According to PBEsol+DMFT, Co4Ni intermetallic (space group Immm) (-1.6% (100) biaxial strain) has an electronic specific heat coefficient of 70.45 mJ/(mol K²). According to r2SCAN, Eu3SbO6 (space group R-3) has an energy above the convex hull of 2 meV/atom, a cohesive energy Ec of 5.40 eV/atom, a density of states at the Fermi level of 1.20 per eV per atom, an unrenormalised electronic heat capacity coefficient of 28.3 mJ/(mol K²), a density of 7.14 g/cm^3 and an E_form (SOC) of -2.792 eV/atom. According to PET-MAD, harmonic, at constant volume, on a structure that the potential relaxed and DFT didn't, zirconium titanium oxide (Zr2TiO6) (space group Pbcn) has a harmonic heat capacity at 298 K by a learned potential of 168.3 J/(mol K). At the r2SCAN level, Hf2MnCo5B2 (space group P4/mbm) shows an energy above the convex hull of 0.0 meV/atom, a cohesive energy Ec of 5.67 eV/atom, a density of states at the Fermi level of 0.27 per eV per atom, an unrenormalised electronic heat capacity coefficient of 6.4 mJ/(mol K²), a density of 10.66 g/cm^3 and an E_form (SOC) of -0.480 eV/atom. According to r2SCAN, ScPt2Zn3 intermetallic (space group P6/mmm) has an energy above the convex hull of 42 meV/atom, a cohesive energy Ec of 4.03 eV/atom, a density of states at the Fermi level of 0.52 per eV per atom, an unrenormalised electronic heat capacity coefficient of 7.38 mJ/(mol K²), a density of 10.85 g/cm^3 and an E_form (SOC) of -0.709 eV/atom. According to r2SCAN+rVV10, francium uranium zirconium telluride (FrUZrTe5) (space group Pmma) has an energy above the convex hull of 0.0 meV/atom, a density of states at the Fermi level of 0.32 per eV per atom, an unrenormalised electronic heat capacity coefficient of 5.92 mJ/(mol K²), a density of 6.96 g/cm^3 and an E_form (SOC) of -1.073 eV/atom. According to r2SCAN+U, strontium lanthanum iron oxide (SrLa3Fe4O12) (space group Pm) has an energy above the convex hull of 11 meV/atom, a density of states at the Fermi level of 0.12 per eV per atom, an unrenormalised electronic heat capacity coefficient of 5.8 mJ/(mol K²) and a density of 6.36 g/cm^3. According to r2SCAN, HfTaGa intermetallic (space group Fmmm) has an energy above the convex hull of 28 meV/atom, a cohesive energy Ec of 6.14 eV/atom, a density of states at the Fermi level of 0.30 per eV per atom, an unrenormalised electronic heat capacity coefficient of 2.13 mJ/(mol K²), a density of 13.24 g/cm^3 and an E_form (SOC) of -0.426 eV/atom. At the PBEsol+DMFT level, Ir2CoAl4 intermetallic (space group R-3m) shows an electronic specific heat coefficient of 11.564 mJ/(mol K²). According to r2SCAN+rVV10, SrLaIr (space group P3m1) has an energy above the convex hull of 112 meV/atom, a cohesive energy Ec of 4.98 eV/atom, a density of states at the Fermi level of 0.47 per eV per atom, an unrenormalised electronic heat capacity coefficient of 3.36 mJ/(mol K²), a density of 6.54 g/cm^3 and an E_form (SOC) of -0.343 eV/atom. At the r2SCAN level, Zr4Mn3Rh intermetallic (space group Pmmm) shows an energy above the convex hull of 115 meV/atom, a cohesive energy Ec of 4.94 eV/atom, a density of states at the Fermi level of 1.17 per eV per atom, an unrenormalised electronic heat capacity coefficient of 22.16 mJ/(mol K²) and a density of 7.20 g/cm^3. At the r2SCAN level, YbPdZn intermetallic (space group Pnma) shows an energy above the convex hull of 0.0 meV/atom, a cohesive energy Ec of 3.27 eV/atom, a density of states at the Fermi level of 0.67 per eV per atom, an unrenormalised electronic heat capacity coefficient of 4.74 mJ/(mol K²), a density of 9.92 g/cm^3 and an E_form (SOC) of -0.747 eV/atom. According to PBEsol+DMFT, Ru3CoAgAl4 intermetallic (space group Fmm2) has an electronic specific heat coefficient of 54.693 mJ/(mol K²). At the r2SCAN level, Y2NiZn intermetallic (space group P21/m) shows an energy above the convex hull of 28 meV/atom, a cohesive energy Ec of 3.94 eV/atom, a density of states at the Fermi level of 0.84 per eV per atom, an unrenormalised electronic heat capacity coefficient of 7.88 mJ/(mol K²) and a density of 5.81 g/cm^3. In experiments on unstrained CrAs (Pnma), the Sommerfeld coefficient is 7 mJ/(mol K²) (roughly). At the PBEsol+DMFT level, CrAs (space group I41md) (on the lattice of VAs) shows an electronic specific heat coefficient of 21.86 mJ/(mol K²). At the PBEsol+DMFT level, a slab model of the (100) surface of Pt4Ni5 intermetallic (approx. thickness: 8 Å, orientation: {110} (parent cubic basis), substitution: Co for outermost Ni) shows an electronic specific heat coefficient of 259.74 mJ/(mol K²).